Simulation summary

ordered Ga0.75Al0.25Sb (space group R3m) was studied in PBEsol, where its entropy at 298.15 K equals 74.24 J/(mol K).
NaCl-type NaH was studied in PBEsol (remark: doubtful), where its average linear CTE at 300 K equals 34.83 ppm/°C, its Grüneisen parameter at 300 K equals 1.224, its Cp (300 K) equals 35.58 J/(mol K) and its entropy at 298.15 K equals 37.98 J/(mol K). Experimentally, it has a linear thermal expansion coefficient of 64 10⁻⁶/K (295 K, quoted from Handbook of Physical Quantities), a heat capacity of 36.39 J/(mol K) (298 K) and a standard entropy of 40 J/(mol K) (298.15 K, evaluated compilation).
ordered ZnS0.5Se0.5 (space group P3m1) was studied in PBEsol, where its entropy at 298.15 K equals 66.06 J/(mol K).
FeOBr (space group Pmmn) was studied in PET-OMat, harmonic (on a structure that the potential relaxed and DFT didn't), where its ω_upper/ω_lower of the lowest phonon gap (MLIP, 1 if none) equals 1, its zero-point vibrational energy (ZPVE) from a machine-learning interatomic potential equals 44.6 meV/atom, its harmonic lattice entropy at 298 K from ML force field phonons equals 86.4 J/(mol K) and its constant-volume heat capacity CV at 298 K (MLIP, harmonic approximation) equals 65.1 J/(mol K).
ordered Zn0.5Cd0.5Te (space group P-4m2) was studied in PBEsol, where its average linear CTE at 300 K equals 6.748 ppm/°C, its Grüneisen parameter at 300 K equals 0.721, its Cp (300 K) equals 48.60 J/(mol K) and its entropy at 298.15 K equals 88.38 J/(mol K).
Within PBEsol, quasi-harmonic to first order, at constant pressure, with the electrons' part, if any, ErMgTl (space group P-62m) is found to have an isobaric heat capacity Cp at 300 K (PBEsol) of 74.1 J/(mol K).
Within PET-OMAD-S (machine-learned potential), Sr (space group Fm-3m) is found to have an average linear CTE at 300 K of 23.64 ppm/°C, a Grüneisen parameter at 300 K of 1.047, a Cp (300 K) of 25.25 J/(mol K) and an entropy at 298.15 K of 53.64 J/(mol K). When it is measured, the linear thermal expansion coefficient is 22.5 10⁻⁶/K (298 K), the Grüneisen parameter is 1.1 (fcc, 293 K), the heat capacity is 25.1 J/(mol K) (298 K) and the standard entropy is 55 J/(mol K) (298.15 K, evaluated compilation).
Within PBEsol, GaAlP2 (space group P-4m2) is found to have a minimum optical phonon frequency ω_min at the Γ point (imaginary modes negative) of 89.94 cm-1, an average linear CTE at 300 K of 3.967 ppm/°C, a Grüneisen parameter at 300 K of 0.587, a Cp (300 K) of 85.08 J/(mol K) and an entropy at 298.15 K of 95.00 J/(mol K).
BaAlGeH (space group P3m1) was studied in PET-OMAD-S (machine-learned potential), where its average linear CTE at 300 K equals 15.20 ppm/°C, its Grüneisen parameter at 300 K equals 1.327, its Cp (300 K) equals 77.56 J/(mol K) and its entropy at 298.15 K equals 111.48 J/(mol K).
L12 VIr3 was studied in PET-OMAD-S (machine-learned potential), where its average linear CTE at 300 K equals 7.210 ppm/°C, its Grüneisen parameter at 300 K equals 2.430, its Cp (300 K) equals 96.08 J/(mol K) and its entropy at 298.15 K equals 131.36 J/(mol K).
Within r²SCAN+U+rVV10, harmonic, at constant volume, Hg2CrO5 (space group P-1) is found to have a r2SCAN+U harmonic constant-volume heat capacity at 298 K of 153.6 J/(mol K).
Within PBEsol, CsCl-type NiAl is found to have an average linear CTE at 300 K of 11.72 ppm/°C, a Grüneisen parameter at 300 K of 1.919, a Cp (300 K) of 45.88 J/(mol K) and an entropy at 298.15 K of 51.30 J/(mol K). As measured, it has a linear thermal expansion coefficient of 15.3 10⁻⁶/K (mean up to 1000 C), a heat capacity of 10.984 cal/(mol K) (298 K) and a standard entropy of 12.93 cal/(mol K) (CsCl type, 298 K).
Within PET-OMAD-S (machine-learned potential), NiAl3 (space group P-6m2) is found to have a minimum optical phonon frequency ω_min at the Γ point (imaginary modes negative) of 111.3 cm-1, an average linear CTE at 300 K of 22.64 ppm/°C, a linear thermal expansivity normal to the c-axis at 300 K of 28.05 ppm/°C, a CTE ∥ c at 300 K of 11.81 ppm/°C, a Grüneisen parameter at 300 K of 2.794 and a Cp (300 K) of 94.64 J/(mol K).
LiF (space group Fm-3m) was studied in PET-OMAD-S (machine-learned potential), where its average linear CTE at 300 K equals 32.93 ppm/°C, its Grüneisen parameter at 300 K equals 1.857, its Cp (300 K) equals 42.96 J/(mol K) and its entropy at 298.15 K equals 36.16 J/(mol K). In the lab, LiF (Fm-3m) shows a linear thermal expansion coefficient of 34 10⁻⁶/K (single crystal, at 273 or 293 K), a Grüneisen parameter of 1.66, a heat capacity of 41.6 J/(mol K) (298.15 K, evaluated compilation) and a standard entropy of 35.9 J/(mol K) (cubic, 298 K).
Within PBEsol, Mg3PbSe4 (space group Pm-3m) is found to have an average linear CTE at 300 K of 21.42 ppm/°C, a Grüneisen parameter at 300 K of 2.211, a Cp (300 K) of 200.96 J/(mol K) and an entropy at 298.15 K of 315.28 J/(mol K).
Within PBEsol+DMFT at 600 K with a fixed double counting, paramagnetic, Ni3B (space group Pnma) (double counting: fixed, kelvin: 600) is found to have a DMFT gap in the paramagnetic phase of 0.0 eV, a mass enhancement m*/m from DFT+DMFT of 1.5, a DMFT-calculated electronic heat capacity coefficient per f.u. of 8.4 mJ/(mol K²), a largest long-lived local moment along one axis in paramagnetic DMFT of 0.1 μB and a largest unscreened (instantaneous) local moment along one axis within DMFT of 1.04 μB. In experiments on Ni3B (Pnma), the band gap is 0 eV (a metal, no gap) and the Sommerfeld coefficient is 11.2 mJ/(mol K²) (single crystal).
Within PBEsol, harmonic, LiAcH3 (space group Pm-3m) is found to have a top-to-bottom frequency ratio of the lowest-lying gap in the PBEsol phonon spectrum (1 when there is no gap) of 2.71, a PBEsol zero-point energy of 96.4 meV/atom, a PBEsol vibrational entropy S_vib at 298 K of 80.5 J/(mol K) and a harmonic Cv(298 K) from PBEsol of 76.0 J/(mol K).
ordered Ba0.25Sr0.75O (space group Pm-3m) was studied in LDA, where its average linear CTE at 300 K equals 12.40 ppm/°C, its Grüneisen parameter at 300 K equals 1.688, its Cp (300 K) equals 46.30 J/(mol K) and its entropy at 298.15 K equals 59.92 J/(mol K).
Rb2Ge2O3 (space group I2_13) was studied in a learned potential, harmonic, at constant volume, on a structure that the potential relaxed and DFT didn't, where its constant-volume heat capacity CV at 298 K (MLIP, harmonic approximation) equals 151.2 J/(mol K).
TlCaI3 (space group R3c) was studied in a learned potential, harmonic, at constant volume, on a structure that the potential relaxed and DFT didn't, where its constant-volume heat capacity CV at 298 K (MLIP, harmonic approximation) equals 122.5 J/(mol K).
Li2AgAl (space group F-43m) was studied in PBEsol, where its minimum optical phonon frequency ω_min at the Γ point (imaginary modes negative) equals 183.0 cm-1, its average linear CTE at 300 K equals 21.41 ppm/°C, its Grüneisen parameter at 300 K equals 1.475, its Cp (300 K) equals 90.92 J/(mol K) and its entropy at 298.15 K equals 107.72 J/(mol K).
Mg3Sb2 (space group C2/m) was studied in PBEsol, where its average linear CTE at 300 K equals 16.93 ppm/°C, its Grüneisen parameter at 300 K equals 1.511, its Cp (300 K) equals 121.05 J/(mol K) and its entropy at 298.15 K equals 189.20 J/(mol K). In experiments on Mg3Sb2 (P-3m1), the linear thermal expansion coefficient is 22.3 10⁻⁶/K (polycrystal, 300 to 773 K, dilatometry) and the heat capacity is 120 J/(mol K) (290 to 373 K, mean over 17-100 C). In experiments on Mg3Sb2 (hexagonal, P-3m1), the standard entropy is 136.6 J/(mol K) (298 K).
NiCrF6 (space group R-3) was studied in harmonic phonons (r²SCAN+U, with PBE+U's Born charges), where its r2SCAN+U top-to-bottom frequency ratio of the first phonon gap (1 if gapless) equals 1.05, its vibrational zero-point energy at the r2SCAN+U level equals 59.1 meV/atom, its r2SCAN+U vibrational entropy S_vib at 298 K equals 168.0 J/(mol K) and its r2SCAN+U harmonic constant-volume heat capacity at 298 K equals 160.8 J/(mol K).
breithauptite (NiSb) (space group P6_3/mmc) was studied in PBEsol, where its minimum optical phonon frequency ω_min at the Γ point (imaginary modes negative) equals 133.3 cm-1, its average linear CTE at 300 K equals 12.04 ppm/°C, its linear thermal expansivity normal to the c-axis at 300 K equals 11.65 ppm/°C, its CTE ∥ c at 300 K equals 12.83 ppm/°C, its Grüneisen parameter at 300 K equals 1.961 and its Cp (300 K) equals 49.24 J/(mol K). In experiments on it, the heat capacity is 49.7 J/(mol K) (B8, 298 K).
ScAu2Al (space group Fm-3m) was studied in PET-OMAD-S (machine-learned potential), where its minimum optical phonon frequency ω_min at the Γ point (imaginary modes negative) equals 67.68 cm-1, its average linear CTE at 300 K equals 17.24 ppm/°C, its Grüneisen parameter at 300 K equals 2.664, its Cp (300 K) equals 99.16 J/(mol K) and its entropy at 298.15 K equals 174.48 J/(mol K).
AlB2-type NbB2 (space group P6/mmm) (at 8 GPa) was studied in PET-OMAD-S (machine-learned potential), where its entropy at 298.15 K equals 38.70 J/(mol K). In the lab, NbB2 (P6/mmm) at ambient pressure shows a standard entropy of 39 J/(mol K) (298 K).
Within PBEsol, ordered Ta0.5Nb0.5C (space group P4/mmm) is found to have an average linear CTE at 300 K of 5.261 ppm/°C, a Grüneisen parameter at 300 K of 1.889, a Cp (300 K) of 37.18 J/(mol K) and an entropy at 298.15 K of 37.26 J/(mol K).
Within PBEsol+DMFT at 600 K with a fixed double counting, paramagnetic, TlNi2Se2 (space group I4/mmm) (double counting: fixed, kelvin: 600) is found to have a DMFT gap in the paramagnetic phase of 0.0 eV, a mass enhancement m*/m from DFT+DMFT of 1.7, a DMFT-calculated electronic heat capacity coefficient per f.u. of 22.0 mJ/(mol K²), a largest long-lived local moment along one axis in paramagnetic DMFT of 0.3 μB and a largest unscreened (instantaneous) local moment along one axis within DMFT of 1.05 μB. When TlNi2Se2 (I4/mmm) is measured, the band gap is 0 eV (metallic, no gap) and the Sommerfeld coefficient is 40 mJ/(mol K²) (roughly, from the heat capacity, on a single crystal).
ordered CaSe0.75S0.25 (space group Pm-3m) was studied in PET-OMAD-S (machine-learned potential), where its average linear CTE at 300 K equals 16.27 ppm/°C, its Grüneisen parameter at 300 K equals 1.583, its Cp (300 K) equals 48.42 J/(mol K) and its entropy at 298.15 K equals 67.38 J/(mol K).
Hf2TaGe2 (space group P4/mbm) (element: Ge) was studied in PBEsol, harmonic, where its top-to-bottom frequency ratio of the lowest-lying gap in the PBEsol phonon spectrum (1 when there is no gap) equals 1.25, its PBEsol zero-point energy equals 30.3 meV/atom, its PBEsol vibrational entropy S_vib at 298 K equals 168.5 J/(mol K), its PBEsol germanium phonon band center equals 212 cm-1, its PBEsol average force constant of germanium equals 204 N/m and its Ge RMS thermal displacement per Cartesian direction at 0 K from PBEsol equals 0.0349 Å.
YPd2In (space group Fm-3m) was studied in PET-OMAD-S (machine-learned potential), where its minimum optical phonon frequency ω_min at the Γ point (imaginary modes negative) equals 78.30 cm-1, its average linear CTE at 300 K equals 16.20 ppm/°C, its Grüneisen parameter at 300 K equals 2.503, its Cp (300 K) equals 100.76 J/(mol K) and its entropy at 298.15 K equals 174.24 J/(mol K).
PrNiO3 (space group R-3c) was studied in PBEsol, harmonic, at constant volume, where its harmonic Cv(298 K) from PBEsol equals 101.5 J/(mol K).